DFT results

Compound & Symmetry & Functional & Result & measured \\
\hline
PbCdF₆ & P-31c, no. 163 & HSE & calculated direct band gap 4.30 eV; calculated electronic band gap E_g with SOC included 4.30 eV; calculated lowest direct bandgap including spin-orbit interaction 4.30 eV & - \\
Ga₂Ge₂O₇ & C2/c, no. 15 & HSE & calculated direct band gap 4.71 eV; calculated electronic band gap E_g with SOC included 4.71 eV & - \\
NaNbO₂ & P6₃/mmc, no. 194 & HSE & calculated direct band gap 2.41 eV & - \\
AuPuO5 & P-1 & HSE & calculated direct band gap 1.62 eV & - \\
rutile GeO₂ & P4₂/mnm, no. 136 & r²SCAN+rVV10 & calculated direct band gap 2.57 eV & band gap 4.68 eV (rutile, 10 K, optical absorption) \\
Ba2ZnF8 & C2/m & HSE & calculated direct band gap 1.99 eV & - \\
AgZn3GaSe5 & P1 & HSE & calculated direct band gap 1.96 eV; calculated electronic band gap E_g with SOC included 1.86 eV & - \\
Cd₃SnBr₈ & R-3m, no. 166 & r²SCAN+rVV10 & calculated direct band gap 3.19 eV; calculated electronic band gap E_g with SOC included 2.11 eV & - \\
K3Sr3AlP4 & P63mc & HSE & calculated direct band gap 1.81 eV; calculated electronic band gap E_g with SOC included 1.80 eV & - \\
KZnInP₂ & C2/m, no. 12 & r²SCAN+rVV10 & calculated direct band gap 1.26 eV & - \\
CuFeRh₂O₅ & P-6m2, no. 187 & r²SCAN+U & calculated direct band gap 1.00 eV & - \\
Bi₂Mo₃O₁₂ & P2₁/c, no. 14 & r²SCAN0 & calculated direct band gap 4.87 eV & band gap 2.88 eV \\